Crystal; Symmetry; Case; Method; Result; experiment
Sc3Hf5N8; R-3m; -; DFT-r2SCAN; "Cv (T = 50 K) 43 J/(mol K); Cv (T = 100 K) 123 J/(mol K); Cv (T = 200 K) 243 J/(mol K); Cv (T = 298 K) 309 J/(mol K); Cv (T = 600 K) 373 J/(mol K); Cv (T = 1000 K) 389 J/(mol K)"; -
Ga3O4; C2/m; -; r2SCAN, harmonic; "r2SCAN first phonon gap ω_top/ω_bottom (no gap = 1) 1; r2SCAN ZPE 70.4 meV/atom; r²SCAN-calculated S_vib at 298 K 128.1 J/(mol K)"; -
Be2GeSiP4; I-4; -; DFT-r2SCAN; "Cv (T = 50 K) 16.0 J/(mol K); Cv (T = 100 K) 54.4 J/(mol K); Cv (T = 200 K) 118.4 J/(mol K); Cv (T = 298 K) 152.8 J/(mol K); Cv (T = 600 K) 185.6 J/(mol K); Cv (T = 1000 K) 194.4 J/(mol K)"; -
Zn2SbTi3O8; R-3m; +2% isotropic strain within the (10-10) plane; PBEsol+DMFT; γ 21.77 mJ/(mol K²); -
Y3Co4Al12; P63/mmc; -; DFT-r2SCAN; "distance to the convex hull 0.0 meV/atom; E_coh 4.46 eV per atom; total density of states (TDOS) at EF 0.28 per eV per atom; bare Sommerfeld coefficient 12.3 mJ/(mol K²); ρ 4.64 g cm⁻³"; -
MgCd2S3; P-3m1; -; DFT-r2SCAN; S(298.15 K) 202.02 J/(mol K); -
Tb5Si3C; P63/mcm; -; DFT-r2SCAN; "distance to the convex hull 51 meV/atom; total density of states (TDOS) at EF 0.76 per eV per atom; bare Sommerfeld coefficient 16.02 mJ/(mol K²); ρ 7.32 g cm⁻³"; -
Sc2IrCo; Fm-3m; -; PBEsol+DMFT; γ 6.152 mJ/(mol K²); -
La5S4Br; R-3m; -; r2SCAN+rVV10; "distance to the convex hull 15 meV/atom; E_coh 5.77 eV per atom; total density of states (TDOS) at EF 0.54 per eV per atom; bare Sommerfeld coefficient 12.8 mJ/(mol K²); ρ 5.80 g cm⁻³"; -
TaNb2MoCo8; P3m1; at 5 GPa; PBEsol+DMFT; γ 63.97 mJ/(mol K²); -
Fe3Co3Mn2; Fmmm; -; PBEsol+DMFT; γ 83.44 mJ/(mol K²); -
Sr2TaN3; C2/c; -; DFT-r2SCAN; "V(300 K) 17.98 Å³/atom; ρ(300 K) 6.13 g cm⁻³; bulk modulus K0 in the static approximation 75 GPa; K(T = 0 K) 73 GPa; K(T = 300 K) 70 GPa; Cp(300 K) 123.0 J/(mol K)"; volume = 17.68 Å³/atom (diffraction)
Pb7C2; P21/m; -; PET-MAD, harmonic, on a structure that the potential relaxed and DFT didn't; "upper-to-lower edge frequency ratio of the lowest phonon band gap (machine-learning potential, 1 if no gap) 1; EZP (ML potential) 44.3 meV/atom; MLIP vibrational entropy S_vib at 298 K 466.2 J/(mol K)"; -
Sr9In3O2; P-3m1; -; DFT-r2SCAN; "distance to the convex hull 29 meV/atom; E_coh 3.19 eV per atom; total density of states (TDOS) at EF 0.63 per eV per atom; bare Sommerfeld coefficient 20.7 mJ/(mol K²); ρ 4.37 g cm⁻³"; -
CaY4S7; Cm; -; DFT-r2SCAN; "Cv (T = 50 K) 66 J/(mol K); Cv (T = 100 K) 164 J/(mol K); Cv (T = 200 K) 251 J/(mol K); Cv (T = 298 K) 275 J/(mol K); Cv (T = 600 K) 293 J/(mol K); Cv (T = 1000 K) 298 J/(mol K)"; -
Fe2CoP; I-4; -; DFT-r2SCAN; "distance to the convex hull 70 meV/atom; E_coh 4.63 eV per atom; total density of states (TDOS) at EF 0.62 per eV per atom; bare Sommerfeld coefficient 5.88 mJ/(mol K²); ρ 7.49 g cm⁻³"; -
TiAu8Al2; C2/m; -; DFT-r2SCAN; "distance to the convex hull 89 meV/atom; E_coh 3.81 eV per atom; total density of states (TDOS) at EF 0.32 per eV per atom; bare Sommerfeld coefficient 8.4 mJ/(mol K²); ρ 14.41 g cm⁻³; formation enthalpy with spin-orbit coupling -0.259 eV per atom"; -
Ca2Pt3AlGe4; P-4m2; -; DFT-r2SCAN; "distance to the convex hull 84 meV/atom; E_coh 4.80 eV per atom; total density of states (TDOS) at EF 0.39 per eV per atom; bare Sommerfeld coefficient 9.3 mJ/(mol K²); ρ 8.69 g cm⁻³; formation enthalpy with spin-orbit coupling -0.754 eV per atom"; -
Sr2TmTaO6; P21/c; -; harmonic phonons in HSE06 (as a correction to r2SCAN's); "S_vib (298 K, HSE06) 241 J/(mol K); HSE06 harmonic constant-volume heat capacity CV at 298 K 204 J/(mol K); upper-to-lower edge frequency ratio of the lowest phonon band gap (HSE06, 1 if no gap) 1.12; HSE06 highest zone-center phonon frequency without the non-analytical correction 821 cm^-1; HSE06 imaginary soft-mode frequency (most negative value, 0 if none) 0 cm^-1; minimum Γ-point optical mode frequency with the HSE06 hybrid functional (imaginary modes negative) 84 cm^-1"; -
MgCdS2; P3m1; -; DFT-r2SCAN; "Cv (T = 50 K) 25.6 J/(mol K); Cv (T = 100 K) 51.6 J/(mol K); Cv (T = 200 K) 80.4 J/(mol K); Cv (T = 298 K) 90.0 J/(mol K); Cv (T = 600 K) 97.2 J/(mol K); Cv (T = 1000 K) 98.8 J/(mol K)"; -
Sr2ZnGeN; P21/m; -; DFT-r2SCAN; "distance to the convex hull 53 meV/atom; E_coh 3.39 eV per atom; total density of states (TDOS) at EF 0.39 per eV per atom; bare Sommerfeld coefficient 4.55 mJ/(mol K²); ρ 4.67 g cm⁻³"; -
TiNiPd; C2/m; -; DFT-r2SCAN; "distance to the convex hull 25 meV/atom; E_coh 5.00 eV per atom; total density of states (TDOS) at EF 0.54 per eV per atom; bare Sommerfeld coefficient 3.84 mJ/(mol K²); ρ 8.62 g cm⁻³"; -
YNi2Cu10; Fmmm; -; DFT-r2SCAN; "distance to the convex hull 27 meV/atom; E_coh 4.11 eV per atom; total density of states (TDOS) at EF 0.47 per eV per atom; bare Sommerfeld coefficient 14.4 mJ/(mol K²); ρ 8.48 g cm⁻³"; -
CrNi6Al; P4/mmm; -; DFT-r2SCAN; "distance to the convex hull 13 meV/atom; E_coh 4.57 eV per atom; total density of states (TDOS) at EF 0.89 per eV per atom; bare Sommerfeld coefficient 16.72 mJ/(mol K²); ρ 8.19 g cm⁻³"; -